Simulation summary

We ran r²SCAN with HSE06 band edges on Zn on Ag's site in Ag2ZnSnS4 (I-4) (site 2a at 0 0 0) and found that its charge-state transition level (+/0) referenced to the VBM is 1.61 eV and its donor ionization energy (+/0) is 0.03 eV.

We ran r²SCAN+rVV10 on tetragonal Hf2Ge (I4/mcm) and found that its mass density is 12.51 g/cm^3, its energy above the convex hull of competing phases is -57 meV/atom, its crystal binding energy relative to isolated atoms is 6.56 eV atom⁻¹ and its total density of states (TDOS) at E_F is 0.36 per eV per atom.

We ran r²SCAN with HSE06 band edges on interstitial Si in olivine-type Mg2SiS4 (Pnma) (in the growth that favours it most) and found that its charge-state -2 formation energy (E_F at the VB maximum) is 10.31 eV and its charge-state -3 formation energy (E_F at the VB maximum) is 15.07 eV.

We ran DFT (r2SCAN) on rhombohedral Ti2B2C (R-3m) and found that its mean atomic volume is 9 A^3/atom.

We ran DFT (r2SCAN) on NbNiPt5 (P4/mmm) and found that its 400–700 nm absorption cross section per volume of a sphere in water in the small-particle limit is 6.7 μm²/μm³ and its 700–1350 nm absorption cross section per volume of a sphere in water in the small-particle limit is 3.8 μm²/μm³.

When a substitutional Er impurity at the Cd site (Er_Cd) in orthorhombic CdBeSe2 (Pna2_1) (in the growth that favours it most) is calculated with r²SCAN with HSE06 band edges (remark: further charges may be stable), the E_form (E_F at midgap) is 1.02 eV.

When a (0 1 0)-oriented orthorhombic V2Te2O9 surface (Fdd2) (O-terminated, with O and V beneath, from the bulk band edges) is calculated with DFT (r2SCAN), the surface ionization potential is 8.7 eV.

When trigonal Ba3OS2 (P-3m1) is calculated with r²SCAN+rVV10, the Ba-projected ⟨ω_ph⟩ is 89 cm-1, the O-projected ⟨ω_ph⟩ is 184 cm-1 and the S-projected ⟨ω_ph⟩ is 190 cm-1.

When a (1 1 0)-oriented triclinic CsSnS3 surface (P-1) (14.4 Å film) is calculated with DFT (r2SCAN), the conduction band minimum below the vacuum level is 3.2 eV.

We ran r²SCAN+rVV10 on a Mo0.5W0.5S2/HfS2 van der Waals heterostructure and found that its interlayer binding energy is 15.86 meV/Å^2, its separation between the two sheets is 3.374 angstrom and its potential step due to the interface dipole is -0.029 eV.

When a (1 0 0)-oriented L12 ScAl3 surface (ScAl-terminated, with 2 Al beneath) is calculated with DFT (r2SCAN), the vacuum work function is 3.7 eV.

When electrons in KNO3 phase IV (Pnma) is calculated with r²SCAN with spin–orbit coupling (remark: The electrons are so heavy that they may hop rather than move in bands, which the calculation assumes), the thermopower S with 1e+18 carriers/cm³ at 600 K is -805 μV/K, the thermopower S with 1e+19 carriers/cm³ at 600 K is -606 μV/K, the thermopower S with 1e+20 carriers/cm³ at 600 K is -408 μV/K and the thermopower S with 1e+21 carriers/cm³ at 600 K is -208 μV/K.

We ran rVV10 on Tl2H2I3Br (Fmm2) and found that its mean atomic volume is 32 A^3/atom.

We ran DFT (r2SCAN) on YHf2NiCu2Al3 (Amm2) and found that its reflectance at 450 nm is 52 %, its reflectance at 550 nm is 51 %, its reflectance at 633 nm is 53 % and its reflectance at 650 nm is 53 %.

We ran DFT (r2SCAN) on AgInGa4S4Se4 (P-42m) and found that its lowest zone-centre optic mode frequency (negative when imaginary) is 38.61 cm-1.

When the (010) surface of orthorhombic Fe3B (Pnma) (ending in Fe over FeB) is calculated with DFT (r2SCAN), the vacuum work function is 3.7 eV.

We ran r²SCAN+rVV10 on a BiOI/BiOBr van der Waals heterostructure and found that its interlayer binding energy is 11.1 meV/Å^2, its separation between the two sheets is 3.63 angstrom and its potential step due to the interface dipole is 0.0124 eV.

We ran r²SCAN+rVV10 on RbPuSn2F8 (P2/m) and found that its N_V (300 K) is 2.6e+21 cm^-3, its energy separation to the next valence band of the same spin is 0.00 eV and its energy offset to the valence-band maximum of the other spin channel is 1.79 eV.

When tetragonal CaCrMnP2 (I-4m2) (-3% biaxial strain in the (100) plane) is calculated with BLYP, the density of states N(E) averaged over approximately E_F ± 0.2 eV is 0.567 states/eV per atom, the spin polarization around the Fermi energy is 2.93 % and the largest on-site spin moment is 1.575 μ_B.

We ran DFT (r2SCAN) on CuZn4Al (Fmmm) and found that its Cu 3d orbital occupancy per atom is 9.8, its occupied Cu 3d band centre relative to E_F is -4.08 eV, its Zn 3d orbital occupancy per atom is 10, its occupied Zn 3d band centre relative to E_F is -7.74 eV, its Al 3p orbital occupancy per atom is 3.4 and its occupied Al 3p band centre relative to E_F is -3.73 eV.

When hexagonal YbGaAl (P6_3/mmc) is calculated with DFT (r2SCAN), the bulk modulus B is 62 GPa.

We ran r²SCAN+U on monoclinic CoSO4·H2O (C2/c) and found that its avg. Bader charge (Co) is 1.51 e, its avg. Bader charge (H) is 0.65 e, its avg. Bader charge (S) is 4.10 e and its avg. Bader charge (O) is -1.38 e.

When BaCa5Zn4 (P4/mmm) is calculated with DFT (r2SCAN), the ΔE_f is -0.2 eV atom⁻¹.

When K2Ti2O5 (C2/m) is calculated with DFT (r2SCAN), the average volume of potassium atoms by Bader partitioning is 19.9 Å³, the average volume of titanium atoms by Bader partitioning is 7.8 Å³ and the average volume of oxygen atoms by Bader partitioning is 16.9 Å³.

When PbFCl-type EuIF is calculated with r²SCAN+rVV10, the I quadrupolar coupling magnitude is 77.0 MHz, the highest pure quadrupole resonance frequency of iodine is 23.1 MHz, the principal EFG component V_zz at the F site is -0.25 ×10²¹ V/m² and the asymmetry parameter η of the F EFG tensor is 0.00.

We ran AM05 on scheelite-type LuVO4 (I4_1/a) and found that its theoretical widest band gap in the vicinity of the Fermi level is 2.690 eV and its theoretical energy of the lowest unoccupied state relative to the highest occupied state is 2.690 eV. When LuVO4 (I41/amd) is measured, the band gap is 3.79 eV (normal-incidence reflectance maximum).

When Pb2MnReO6 (I4mm) is calculated with r²SCAN+U, the E above hull is 6 meV/atom, the mass density is 8.96 g/cm^3 and the formation energy per atom including spin-orbit coupling is -1.630 eV atom⁻¹.

When a Ca-on-Zr antisite defect (Ca_Zr) in monoclinic Ca2HfZrO6 (P2_1/c) (in the growth that favours it most) is calculated with r²SCAN with HSE06 band edges (remark: further charges may be stable), the charge-state 0 formation energy (E_F at the VB maximum) is 4.47 eV, the charge-state -1 formation energy (E_F at the VB maximum) is 4.83 eV and the charge-state -2 formation energy (E_F at the VB maximum) is 6.19 eV.

We ran DFT (r2SCAN) on CaGe(SO4)3 (R3c) and found that its electron–LO-phonon coupling constant α_e is 2.32, its binding energy of the electron polaron is 167 meV, its e⁻ polaron eff. mass is 0.71 m_0, its Fröhlich coupling constant α for holes is 9.76 and its mean energy of the longitudinal polar phonons is 70 meV.

When tetragonal Sr4SbPO (I4mm) is calculated with DFT (r2SCAN), the refractive index for light polarized perpendicular to the c axis is 2.612 and the refractive index n_c (E ∥ c) is 2.547.

We ran r²SCAN+rVV10 on trigonal Zr3PtSe8 (P-3m1) (remark: doubtful: it includes the strain energy of another functional's geometry) and found that its ΔE_f is -1.3 eV atom⁻¹.

When NbMo15 (Pm-3m) is calculated with PET-OMAD-S (machine-learned potential), the Hill-averaged shear modulus G_H is 89.47 GPa, the E_VRH is 240.0 GPa, the C11 is 416.6 GPa, the C12 is 169.3 GPa, the C44 is 71.89 GPa and the ν_VRH is 0.341.